Calculated properties

* RbI2 (I4/mmm): r2SCAN+rVV10 ab-plane effective electron mass 3.8 m_e, m_e*[001] 0.32 m_e
* Sr8Rh2P (C2/m): r2SCAN meta-GGA (remark: metallic, and in good metals electrons carry most of the heat) bulk modulus divided by modulus of rigidity 2.22, longitudinal elastic wave velocity (v_l) 3.25 km s⁻¹, transverse wave speed c_T 1.73 km s⁻¹, average sound velocity 1.93 km s⁻¹, characteristic Debye temperature Θ 168 K, minimum phonon thermal conductivity 0.32 W/m-K
* CoFeSrGe2 (I-4m2): r2SCAN meta-GGA magnitude of the Ge quadrupole coupling constant 56.8 MHz, highest Ge NQR frequency 9.37 MHz
* Fe4Ba5S11 (Pmn21): r2SCAN+rVV10 hole mass along the b-axis 1.1 m_e, hole effective mass along [100] 2.4 m_e, c-axis hole mass m_h,c 6.1 m_e
* CaCu2S2 (P-3m1): r2SCAN meta-GGA thermal-expansion term (dE_g/dT)_TE at 300 K -0.27 meV/K, zero-point lattice expansion (ZPLE) contribution to the band gap ZPR -38 meV, lattice-expansion term of the band-gap renormalisation at 300 K -94 meV
* In4CdAs4S (R3m), holes: r2SCAN + SOC (remark: The undoped crystal's own electrons and holes change the coefficient by 10 μV/K or more up to 10¹⁸ per cm³ at 300 K, up to 10¹⁹ at 600 K and up to 10²⁰ at 900 K, and the second set's often at heavier doping and lower temperature too. Those values, of which some even have their sign reversed, hang on the gap, and on giving electrons and holes the same relaxation time. r2SCAN usually makes a gap too narrow. HSE06 gives these bands a gap of 0.39 eV) absolute Seebeck coefficient S(T = 600 K) at doping level N = 1e+18 cm⁻³ -84 uV/K, absolute Seebeck coefficient S(T = 600 K) at doping level N = 1e+19 cm⁻³ 178 uV/K, absolute Seebeck coefficient S(T = 600 K) at doping level N = 1e+20 cm⁻³ 135 uV/K, absolute Seebeck coefficient S(T = 600 K) at doping level N = 1e+21 cm⁻³ 57 uV/K
* YGeF7 (P21/c), at 300 K: r2SCAN meta-GGA phonon thermal conductivity (κ_ph) 3.2 W/m-K, isotope-pure lattice thermal conductivity (LTC) 3.2 W/m-K, lattice contribution to the thermal conductivity with 100 nm grains 2.4 W/m-K, lattice component of thermal diffusivity 1.2 mm²/s, constant-volume volumetric heat capacity ρc_v 2.58 MJ/(m³ K), anharmonic linewidth/frequency (heat-capacity-weighted, %) 2.2
* AlGaPd2Zn4 (P-6m2): SevenNet-l3i5 (machine-learned potential) minimum optical phonon frequency ω_min at the Γ point (imaginary modes negative) 35.34 1/cm
* β-SeCl4: optB86b-vdW volume per atom 26.5 Å³ per atom; vs measured: volume = 27.18 Å³/atom (diffraction)
* ZnAl2O4(001) (spinel structure) covered by Cd(0001): r2SCAN+rVV10 equilibrium interfacial distance d_0 2.92 Å
* Bi4GeSe7 (P-3m1): HSE06 + SOC thermoelectric power of the undoped crystal at 300 K -119 uV/K
* α-Ga2O3, Ga 2p3/2 core level: HSE06 hybrid DFT E_B referred to the valence-band maximum (VBM) 1111.71 eV
* La2RuN3 (Immm), neutral La vacancy, 30-atom cell: r2SCAN meta-GGA density of states within about 0.4 eV of the Fermi energy 0.663 states/eV per atom
* Al3Co4Mn (Pmmm): PBEsol+DMFT at 600 K with a fixed double counting smaller of the magnetic-ion shares of the valence and conduction band edge states in DMFT, taken as 0 when no gap exists or a wide band sets it 0.00 %, average long-lived magnetic moment of the Mn atoms from DMFT 3.33 Bohr magnetons
* RbLuTe2 (P63/mmc): r2SCAN meta-GGA formation energy per atom -1.58 eV per atom
* ScYO2Se (P21/m), at a temperature of 600 K: r2SCAN meta-GGA frequency at 50% cumulative lattice thermal conductivity for 100 nm grains 87 1/cm, frequency at 90% cumulative lattice thermal conductivity for 100 nm grains 412 1/cm
* Rh5Sc2Ge (Pbam): r2SCAN meta-GGA first-neighbor distance r(Rh–Ge) 2.53 Å, first-neighbor distance r(Sc–Rh) 2.69 Å
* Zr15N16 (Im-3m): r2SCAN meta-GGA crystallographic density D_x 6.92 g/cm3, decomposition energy (negative if stable) 17 meV per atom, atomisation energy per atom 7.12 eV per atom, density of states at the Fermi energy 0.34 per eV per atom
* SrLaCu2Si2 (P-3m1): r2SCAN meta-GGA imaginary part of the interband dielectric function at 3 eV 9.8, imaginary part of the interband dielectric function at 5 eV 7.7
* VZr2 (P6/mmm): SOGGA net magnetic moment μ 0.40 μB per atom
* HfV2N (P4/nmm): r2SCAN+D3(BJ) calculated bandgap energy 0.00 eV
* Th2Ge (I4/mcm): r2SCAN+rVV10 volume per atom 27.6 Å³ per atom
* tetragonal MgGeP2(001)/orthorhombic BaSiO3(001): r2SCAN+rVV10 shortest interatomic distance across the interface 1.95 Å
* Sr7SnP6 (Ibam): r2SCAN+rVV10 electron density-of-states effective mass 0.28 m_e, conduction-band effective DOS at 300 K 3.8e+18 cm⁻³, energy of the next conduction band above the lowest one 0.43 eV, m_h* 2.4 m_e, valence band DOS mass 3.9 m_e, effective density of states at the valence band edge at 300 K 1.9e+20 cm⁻³